formula & symmetry & system & theory & remark & result & measured \\
\hline
Na3TmBr6 & #5 & - & r2SCAN+rVV10 & - & electron effective mass at 15° from the normal to the bc plane 1.4 mₑ; me* along b 1.6 mₑ; effective electron mass at 15° to the c direction 1.8 mₑ & - \\
Cd–GaN(10-10) interface & - & - & DFT (r2SCAN) & - & interface energy per unit area 1.31 J/m² & - \\
α-LiGaSiO4 & - & - & DFT (r2SCAN) & - & C11 154 GPa; C12 78.8 GPa; C13 52.4 GPa; C33 209 GPa; C44 39.0 GPa; C14 0.6 GPa & - \\
Mg2SiO4 & P-3m1 & - & DFT (r2SCAN) & - & high-frequency dielectric constant ε∞ (r2SCAN) 2.71 & - \\
Ge5Te4S & Imm2 & - & r2SCAN+SOC & The undoped crystal's own electrons and holes change the coefficient by 10 μV/K or more up to 10¹⁹ per cm³ at 600 K and up to 10¹⁹ at 900 K, and the second set's often at heavier doping and lower temperature too. Those values hang on the gap, and on giving electrons and holes the same relaxation time. r2SCAN usually makes a gap too narrow. HSE06 gives these bands a gap of 0.47 eV & undoped thermopower at 300 K with ∇T along a 368 uV/K; undoped thermopower at 600 K with ∇T along a 217 uV/K; undoped thermopower at 900 K with ∇T along a 144 uV/K; thermoelectric power of the undoped crystal parallel to the b axis at 300 K -166 uV/K; thermoelectric power of the undoped crystal parallel to the b axis at 600 K 17 uV/K; thermoelectric power of the undoped crystal parallel to the b axis at 900 K 90 uV/K & - \\
Cr3Al8 & #12 & - & DFT (r2SCAN) & - & partial DOS of Cr 3d states at EF per eV and Cr atom 0.68; partial DOS of Al 3p states at EF per eV and Al atom 0.17 & - \\
non-crystalline Nb-Ga-Si-O (cation ratio Nb:Ga:Si = 78:15:7) & - & - & r2SCAN+rVV10 & a learned potential made the glass & vibrational specific heat (harmonic, T = 100 K) 0.206 kJ/(kg K); vibrational specific heat (harmonic, T = 150 K) 0.309 kJ/(kg K); vibrational specific heat (harmonic, T = 200 K) 0.388 kJ/(kg K); vibrational specific heat (harmonic, T = 250 K) 0.448 kJ/(kg K); vibrational specific heat (harmonic, T = 300 K) 0.494 kJ/(kg K); vibrational specific heat (harmonic, T = 400 K) 0.555 kJ/(kg K) & - \\
ScSbTe3 & #156 & - & HSE06+D3 & - & calculated bandgap energy 0.71 eV & - \\
CaRuN3 & P2/m & 99Ru Mössbauer spectrum & DFT (r2SCAN) & - & ruthenium isomer shift referenced to metallic ruthenium -0.15 mm/s; nuclear quadrupole coupling constant of ruthenium -0.74 mm/s; Ru-site Vzz -9.57 ×10²¹ V/m²; EFG asymmetry parameter η at the Ru site 0.32 & - \\
Tl3Ir5Te10 & #12 & - & DFT (r2SCAN) & - & formation energy per atom -0.28 eV/atom & - \\
double perovskite Eu2MgIrO6 & - & - & PBEsol+U & - & high-frequency dielectric constant ε∞ 7.41; ε0 − ε∞ 12.3; real part of the refractive index 2.72; double refraction 0.388; electronic zero-frequency reflectivity R(0) 0.214; αel 19.1 Å³ per formula unit & - \\
film of P63/mmc Na3Sb(10-10) on Pnma Mg2SiO4(010) & - & - & r2SCAN+rVV10 & - & work per unit area to separate the interface into two free surfaces 1.15 J/m²; shortest interatomic distance across the interface 2.25 Å; interfacial dipole energy -0.671 eV & - \\
Sc3Hf3NbN8 & R-3m & - & DFT (r2SCAN) & - & 400–700 nm absorption cross section per volume of a sphere in water in the small-particle limit 7.5 μm²/μm³; 700–1350 nm absorption cross section per volume of a sphere in water in the small-particle limit 28 μm²/μm³ & - \\
orthorhombic TiNiSi & #62 & +1% uniaxial strain along [100] & DFT (r2SCAN) & - & lattice constant a 6.193 Å; cell length b 3.629 Å; c-axis length 6.960 Å; crystallographic density Dx 5.717 g/cm^3; mean nearest-neighbour (NN) spacing 2.385 Å; shortest center-to-vertex distance in the Si coordination polyhedron 2.288 Å & TiNiSi (Pnma): a = 6.148, b = 3.67, c = 7.017 Å (diffraction, on the paper's own axes) \\
P63/mmc PtSb(10-10) on Fm-3m Co2FeAl(110) & - & - & r2SCAN+rVV10 & - & work per unit area to separate the interface into two free surfaces 2.62 J/m²; shortest interatomic distance across the interface 2.42 Å; interfacial contact potential -0.19 eV & - \\
ZrTaV2Se6 & #148 & - & r2SCAN+rVV10 & - & largest atom-resolved magnetic moment 2.13 μB; spontaneous magnetization 0.00 T; absolute DOS spin polarization at EF 0.00 %; E(lowest non-FM order) − E(FM) -84 meV per magnetic atom & - \\
MgZn3GaAsSe4 & #160 & bands: hse06, direction: fastest, kelvin: 300, field: 100, length: 50 & ensemble Monte Carlo (on r2SCAN's valleys corrected by HSE06) & - & maximum of the electron velocity–field curve 1.96 10⁷ cm/s; E-field to attain 90% of max. electron velocity 19 kV/cm; field strength at which the electron drift velocity vd peaks 26 kV/cm; relative decrease in electron velocity between the peak-velocity field and twice that field 27 %; electron drift velocity under an applied field of 100 kV/cm 0.99 10⁷ cm/s; electron ⟨E⟩ at 100 kV/cm 0.875 eV & - \\
K5Pb2F13 & C2/m & - & DFT (r2SCAN) & - & number of electrons in occupied 3p states per K atom 6.0; centre of gravity of the occupied K 3p states with respect to the top of the valence band -9.15 eV; number of electrons in occupied 6s states per Pb atom 0.8; centre of gravity of the occupied Pb 6s states with respect to the top of the valence band -5.79 eV; number of electrons in occupied 6p states per Pb atom 0.7; centre of gravity of the occupied Pb 6p states with respect to the top of the valence band -2.66 eV & - \\
C26H40O2 & #2 & - & r2SCAN+rVV10 shifted to the HSE06 gap & - & optical absorption edge at 1 μm⁻¹ (direct transitions only) 3.81 eV; calculated absorption threshold measured from the band-gap energy 0.00 eV; optical absorption edge at 10 μm⁻¹ (direct transitions only) 3.85 eV; coefficient of direct absorption for 589 nm light 0.00 per μm; limiting efficiency of a 0.5-micrometre-thick solar cell based on the direct absorption spectrum 0.2 % & - \\
RbAuI3 & #12 & - & r2SCAN+rVV10 shifted to the HSE06 gap & - & refractive index n (λ → ∞) 2.99; high-frequency dielectric constant ε∞ 8.95; optical anisotropy Δn in the long-wavelength limit 1.220; birefringence at 589 nm 1.004; optical absorption edge at 1 μm⁻¹ (direct transitions only) 0.94 eV & - \\
Sc2Fe3Si & #166 & - & DFT (r2SCAN) & - & Sc-site Vzz -1.20 ×10²¹ V/m²; EFG asymmetry parameter η at the Sc site 0.00; Sc quadrupolar coupling constant CQ (absolute value) 6.37 MHz; frequency of the uppermost Sc NQR line 1.36 MHz; Fe-site Vzz -5.73 ×10²¹ V/m²; EFG asymmetry parameter η at the Fe site 0.22 & - \\
Ag2PSe3 (silver hexaselenohypodiphosphate) & #19 & iodine atom occupying a selenium lattice site (I_Se), site 4a at 0.21 0.88 0.74 & hybrid DFT (HSE06) & - & donor level (+1/0) above Ev 0.80 eV; donor level (+1/0) below Ec 1.08 eV; acceptor level (0/−1) above Ev 0.94 eV; acceptor level (0/−1) below Ec 0.94 eV & - \\
LaRh2Si2 & #129 & - & DFT (r2SCAN) & - & Bader volume averaged over La sites 19.8 Å³; Bader volume averaged over Rh sites 20.0 Å³; Bader volume averaged over Si sites 14.0 Å³ & - \\
CoAl2Ga2 & #12 & - & DFT (LDA) & doubtful: it includes the strain energy of another functional's geometry & formation energy per atom -0.29 eV/atom & - \\